| formula | space group | case | experiment | functional | remark | calculated energy band gap [eV] |
|---|---|---|---|---|---|---|
| tetragonal Ca11Sb10 | I4/mmm, No. 139 | - | - | HSE06 hybrid DFT | - | 0.00 |
| monoclinic RbCaTiCl6 | C2/c, No. 15 | - | - | r2SCAN+U+rVV10 | - | 1.80 |
| triclinic CuGaI3Cl | P1, No. 1 | - | - | HSE06 hybrid DFT | - | 3.15 |
| monoclinic Ir2Cu4Al | C2/m, No. 12 | - | - | r2SCAN meta-GGA | - | 0.00 |
| triclinic ordered Ge5.5Si6.5AsS26 | P1, No. 1 | - | - | r2SCANh | - | 1.11 |
| Cu2TeBr6 | R-3 | sheet, 1 layer | - | HISS | - | 2.97 |
| orthorhombic CaMg3AsSe2Cl | Immm, No. 71 | - | - | HSE06 hybrid DFT | - | 1.78 |
| orthorhombic ordered Hg0.25Zn0.75Se0.25Te0.75 | Pmm2, No. 25 | - | - | HISS+SOC | - | 1.41 |
| Ti3Pt2NiGe3 | Imm2 | (010) surface, 12.3 Å film | - | r2SCAN meta-GGA | - | 0.00 |
| orthorhombic NdCrO3 (neodymium orthochromite) | Pnma, No. 62 | - | optical gap 3.1 eV (at room temperature, from a Tauc plot of absorption, on a polycrystal) | HSE06 hybrid DFT | 4f levels left out | 4.40 |
| BaSrBiI | R3m | - | - | DFT-LDA | - | 0.68 |
| Ba2BiAlTe3Se2 | Cmc21 | - | - | r2SCAN meta-GGA | - | 1.86 |
| full-Heusler YPd2Sn | - | - | band gap 0 eV (a metal, no gap) | HSE06 hybrid DFT | - | 0.00 |
| monoclinic CaTcO4Br | C2/m, No. 12 | - | - | HSE06 hybrid DFT | - | 2.71 |
| tetragonal PdPt2Zn3 | P4/mmm, No. 123 | - | - | r2SCAN meta-GGA | - | 0.00 |
| trigonal BaMnIrO6 | P312, No. 149 | - | - | HSE06 hybrid DFT | - | 1.71 |